| compound | space group | case | theory | remark | result | observed |
|---|---|---|---|---|---|---|
| Cu4Au3Zn4 | Immm | - | r2SCAN | - | interband ε2 (3 eV) 8.1; interband ε2 (5 eV) 5.1 | - |
| perovskite calcium hafnium sulfide | - | - | r2SCAN + SOC | - | undoped Seebeck coefficient (a, 900 K) -556 μV/K; undoped Seebeck coefficient (b, 900 K) 116 μV/K; undoped Seebeck coefficient (c, 900 K) -275 μV/K | - |
| Cr2(PO4)(P2O7) | C2/c | at a temperature of 600 K | r2SCAN+U | - | lattice thermal conductivity within one 100 nm grain (a) 2.0 W/(m K); lattice thermal conductivity within one 100 nm grain (b) 2.0 W/(m K); lattice thermal conductivity within one 100 nm grain (c) 2.7 W/(m K) | - |
| Zr3NbPd2 | P4/mmm | - | r2SCAN | - | calculated band gap 0.00 eV | - |
| CrNi12Sb3 | P4/mmm | - | r2SCAN | - | mean Bader charge (Cr) 0.85 e; mean Bader charge (Ni) -0.15 e; mean Bader charge (Sb) 0.32 e | - |
| NaCeP2Se6 | P21/c | - | optB86b-vdW | - | formation energy -0.74 eV per atom | - |
| AuSn2P | R-3m | - | r2SCAN | - | volume 22.1 Å³ per atom | - |
| ZrNbGa | I4/mmm | - | r2SCAN | - | shear modulus 49 GPa; Young's modulus 131 GPa | - |
| chalcopyrite copper gallium sulfide | - | - | r2SCAN | - | bulk modulus 86 GPa | bulk modulus = 96 GPa |
| Rb3IrF7 | Cm | - | HSE06 | - | sizes of the largest moments within atomic spheres (Ir) 0.54 μB | - |
| La3Cu3Ga2 | Cmcm | - | r2SCAN | - | mean Bader charge (La) 1.28 e; mean Bader charge (Cu) -0.81 e; mean Bader charge (Ga) -0.70 e | - |
| Li2CoTa3S7 | Pm | - | r2SCAN+rVV10 | - | largest atomic moment 2.00 μB; magnetisation 0.00 T; size of the spin polarisation at Fermi level 0.00 %; lead of parallel spins over the best other order -155 meV per magnetic atom | - |
| Cd4MnSe2Te3 | Imm2 | - | r2SCAN | not the ground state | lattice constant a 4.500 Å; lattice constant b 4.501 Å; lattice constant c 31.52 Å; density 5.438 g/cm³; mean distance to the nearest neighbour 2.725 Å | - |
| post-perovskite magnesium metagermanate | Cmcm | - | r2SCAN | - | isochoric specific heat at 298 K 0.619 J/(g K) | - |
| La3Y2 | R-3m | - | r2SCAN | - | colour CIELAB (L*) 84; colour CIELAB (a*) -1; colour CIELAB (b*) 1; colour CIELAB (C*) 1 | - |
| CaPd4SnP2 | P4/mmm | - | r2SCAN | - | bulk modulus 123 GPa | - |
| CuSbTeS | Pnma | - | r2SCAN | - | electronic permittivity by r2SCAN 17.69 | - |
| ZnIn2Te3Se | P1 | - | r2SCAN and r2SCAN+rVV10 | signs depend on the cell's orientation | ions' part of the Pockels coefficient (r63) 0.92 pm/V; ions' part of the Pockels coefficient (r52) 0.35 pm/V; ions' part of the Pockels coefficient (r41) 0.22 pm/V; ions' part of the Pockels coefficient (r13) -0.54 pm/V; ions' part of the Pockels coefficient (r53) -0.49 pm/V; ions' part of the Pockels coefficient (r51) -0.04 pm/V | - |
| TaW4Ru | Cmm2 | - | MACE-MPA-0 (machine-learned potential) | - | lowest optical phonon at the zone centre (negative if imaginary) 47.17 cm⁻¹ | - |
| Sr2Rh12Ge7 | P-6 | - | r2SCAN | - | mean Bader charge (Sr) 1.37 e; mean Bader charge (Rh) -0.40 e; mean Bader charge (Ge) 0.29 e | - |
| ordered MgTe0.25Se0.75 | R3m | (11-20) facet, outermost layer Mg4TeSe3, subsurface Mg4TeSe3, from the bulk band edges | HSE06 | - | surface electron affinity 3.39 eV | - |
| RaMn2Sb2 | I4/mmm | - | r2SCAN+rVV10 shifted to the HSE06 gap | - | calculated onset above band gap 0.34 eV; onset of direct absorption at 10 per μm 1.71 eV; direct absorption at 589 nm 16 per μm; efficiency of an ideal solar cell 0.5 μm thick by direct absorption 21.1 % | - |
| Ca2N2F | C2/c | - | r2SCAN + SOC | The undoped crystal's own electrons and holes change the coefficient by 10 μV/K or more up to 10²¹ per cm³ at 300 K, up to 10²¹ at 600 K and up to 10²¹ at 900 K, and the second set's often at heavier doping and lower temperature too. Those values, of which some even have their sign reversed, hang on the overlap, and on giving electrons and holes the same relaxation time. r2SCAN can close a real gap. HSE06 gives these bands no gap | undoped conductivity over relaxation time (third, 300 K) 1.9 ×10¹⁸ per Ω m s; undoped conductivity over relaxation time (third, 600 K) 1.9 ×10¹⁸ per Ω m s; undoped conductivity over relaxation time (third, 900 K) 2.1 ×10¹⁸ per Ω m s | - |
| K3Sc2NpS6 | C2/m | - | r2SCAN | - | hole mass (along a) 5.2 m_e | - |